Simulation summary

Crystal	Space group	Method	Atomic volume [Å^3/atom]	measured
inverse Heusler CoFe₂Ga	-	PET-OMat-S (machine-learned potential)	11.6	CoFe2Ga (Fm-3m): volume 11.99 Å³/atom (diffraction)
Zr4AsTe5	R-3m	r²SCAN	28.3	-